1. tetragonal Mo5Si3: r²SCAN highest mode slope 3.7 cm-1/GPa, highest mode Gruneisen parameter 1.95, least Gruneisen parameter of modes from 50 cm-1 1.4, bulk modulus 255 GPa; vs experiment: bulk modulus 242 GPa (single crystal, average of single-crystal elastic constants)
2. Ir2Au5 intermetallic (C2/m, No. 12): PBEsol bulk modulus 206 GPa